First-principles data

Q: What does HSE06+D3(BJ) give for SnH3BrClF (Pnma) (remark: doubtful: it includes the strain energy of another functional's geometry)?
A: The heat of formation is -0.36 eV atom⁻¹.

Task: estimate the r2SCAN+U shifted to the HSE06 gap result for MgMnO5As (P2_12_12_1).
Answer: static index of refraction (electronic only) 1.82, high-frequency relative permittivity 3.30, n at 589 nm 1.87, birefringence in the long-wavelength limit 0.143, birefringence at 589 nm 0.169 and constringence 19

Q: What does r2SCAN+rVV10 give for a monoclinic NbSb2(10-1)/trigonal HfSe2(0001) stack?
A: The smallest cross-interface atomic separation is 3.39 Å and the dipole potential step across the interface is -0.28 eV.

When La2CuO4 (Cmce) is measured, the density is 7.03 g/cm³ (single crystal, annealed in N2).
Task: estimate the r2SCAN+U result for La2CuO4 (Cmce).
Answer: hull distance 22 meV per atom and mass density 7.03 g/cm^3

Q: What does DFT (r2SCAN) give for Er2LaSi4 (001) (Immm)?
A: The surface energy γ is 1.16 J m-2.

Q: What does DFT (r2SCAN) give for BiBaKPoO6 (P2_1/m)?
A: The imaginary dielectric function ε2 (interband only) at 3 eV is 1.7 and the imaginary dielectric function ε2 (interband only) at 5 eV is 2.4.

Task: estimate the DFT (r2SCAN) result for Ga11Si36C36SbN12 (Cm).
Answer: heat of formation -0.34 eV atom⁻¹

Q: What does DFT (r2SCAN) give for Zn2PtPd (P4/mmm)?
A: The Fermi-level DOS including spin-orbit effects is 0.20 per eV per atom.

Task: estimate the r2SCAN+rVV10 result for K5H3Br2 (C2/m).
Answer: heat of formation -0.96 eV atom⁻¹

As measured, GeO2 (P42/mnm) has a volume of 9.26 Å³/atom (diffraction).
Q: What does DFT (r2SCAN) give for GeO2 (I-4m2)?
A: The mean atomic volume is 17.1 A^3/atom.

Q: What does r2SCAN+U give for CuFeCm2O6 (P2_1/c)?
A: The b-axis electron effective mass is 1.7 m0, the electron effective mass at 3° from the normal to the ab plane is 2.0 m0 and the me* (3° from [100]) is 2.6 m0.

Task: estimate the DFT (r2SCAN) result for Tc2Sr2Ge2N (C2/m).
Answer: size of the Tc NMR quadrupolar coupling CQ 20.3 MHz, maximum technetium nuclear quadrupole resonance (NQR) frequency 3.38 MHz, Vzz(Ge) 7.25 ×10²¹ V/m², EFG asymmetry parameter η at the Ge site 0.09, size of the Ge NMR quadrupolar coupling CQ 34.4 MHz and maximum germanium nuclear quadrupole resonance (NQR) frequency 5.73 MHz

Task: estimate the DFT (r2SCAN) result for BaCaAu4In2 (R-3m).
Answer: 5d-projected local density of states at the Fermi level per eV per barium atom 0.57, 3d-projected local density of states at the Fermi level per eV per calcium atom 0.30, 5d-projected local density of states at the Fermi level per eV per gold atom 0.076, 5s-projected local density of states at the Fermi level per eV per indium atom 0.071 and 5p-projected local density of states at the Fermi level per eV per indium atom 0.87

Task: estimate the r2SCAN+U+rVV10 result for MnCa5Cl12 (13-2) (C2/m).
Answer: surface energy γ 0.38 J m-2

Q: What does DFT (r2SCAN) give for NiIrSn4 (P4/mmm)?
A: The mean Bader atomic volume of nickel is 15.7 Å³, the mean Bader atomic volume of iridium is 23.8 Å³ and the mean Bader atomic volume of tin is 21.2 Å³.

Task: estimate the DFT (PBEsol) result for AlCuZr (P6_3/mmc) (on the lattice of TiCuAl).
Answer: ρλ along the c-axis 3.743 10⁻¹⁶ Ω m²

Q: What does r2SCAN+U give for Mo2Ba3O7 (100) (I4/mmm) (Mo2Ba3O7-terminated, with Mo2Ba3O7 beneath)?
A: The vertical relaxation of surface molybdenum (negative towards the centre of the slab) is -0.12 Å and the vertical relaxation of surface barium (negative towards the centre of the slab) is -0.10 Å.

Q: What does DFT (PBEsol) give for FeLiBr2I2 (C2) (-0.75% biaxial strain in the (001) plane) (remark: doubtful)?
A: The hole effective mass mh* harmonically averaged over directions is 1.435 m0.

Task: estimate the PET-OMat-S (machine-learned potential) result for In2Al2N3Sb (Pm) (+3% biaxial strain in the (100) plane, other dimensions held).
Answer: lowest zone-center optical phonon frequency (negative if imaginary) 66.44 cm-1

Q: What does DFT (r2SCAN) give for Na2YCuF8 (P-1)?
A: The Vzz(Na) is -0.66 ×10²¹ V/m², the EFG asymmetry parameter η at the Na site is 0.43, the size of the Na NMR quadrupolar coupling CQ is 1.65 MHz, the maximum sodium nuclear quadrupole resonance (NQR) frequency is 0.849 MHz, the Vzz(Y) is 13.1 ×10²¹ V/m² and the EFG asymmetry parameter η at the Y site is 0.40.

Q: What does DFT (PBEsol) give for β-AlCo?
A: The mean atomic volume is 11.2 A^3/atom.

Q: What does DFT (r2SCAN) give for Ca2RuH6 (Fm-3m) (remark: without LO-TO splitting)?
A: The highest Γ-point phonon frequency is 1859 cm-1.

Q: What does vdW-DF2 give for Ir3P3I5Cl (P31m)?
A: The mean atomic volume is 28.1 A^3/atom.

Experiment gives C42H24N16O2 (P-1) a volume of 10.69 Å³/atom (200 K, diffraction).
Q: What does rVV10 give for C42H24N16O2 (P-1)?
A: The mean atomic volume is 10.6 A^3/atom.